First-principles data

CsCl-type TiRu by PW91 → V/N 14.6 Å³/atom; vs expt.: volume = 14.47 Å³/atom (diffraction)
ordered In₀.₅Al₀.₅P (P-4m2, No. 115), (100) biaxial strain, ε = +0.8% by PBEsol on HSE06 bands + SOC → electron mobility averaged over all directions at 300 K 292.1 cm² V⁻¹ s⁻¹, μ_n (∥ strain plane, avg., 300 K) 318.6 cm² V⁻¹ s⁻¹, μ_e at 300 K (⊥ strained plane) 239.2 cm² V⁻¹ s⁻¹, hole mobility μ_h at 300 K (averaged over directions) 229.3 cm² V⁻¹ s⁻¹, average hole drift mobility in the plane of strain at 300 K 112.9 cm² V⁻¹ s⁻¹, hole drift mobility perpendicular to the plane of strain (T = 300 K) 462.1 cm² V⁻¹ s⁻¹; vs expt.: In0.5Al0.5P (alloy, F-43m): electron mobility = 400 cm²/(V s) (1e+17 carriers per cm³, 300 K, n-type, Se-doped)
PbCaS₂ (P4/mmm, No. 123) by vdW-DF-cx → E_f -1.42 eV per atom
Ta₂Hf₂O₉ (P2/c, No. 13) by r²SCAN → magnetic moment per atom 0.00 μ_B/atom
KSb2F7 (C2/m) by r²SCAN → E_f -2.60 eV per atom
Be₂C (Fm-3m, No. 225), (001) biaxial strain, ε = +0.8% by GGA-PBE → theoretical band gap E_g 1.03 eV
Ir₂AgNi (P4/mmm, No. 123) by GGA-PBEsol → min. optical phonon freq. at Γ (imag. as negative) 110.7 cm-1, phonon-limited in-plane resistivity ρ_ab at 300 K 13.17 μΩ cm, phonon-limited resistivity along the c axis at 300 K 16.27 μΩ cm, electron-phonon mass enhancement parameter λ 0.531, mean free path of electrons at 300 K 4.210 nm
Y2GeO5 (C2/c), -2.4% biaxial strain in the (100) plane by GGA-PBE → theoretical band gap E_g 4.23 eV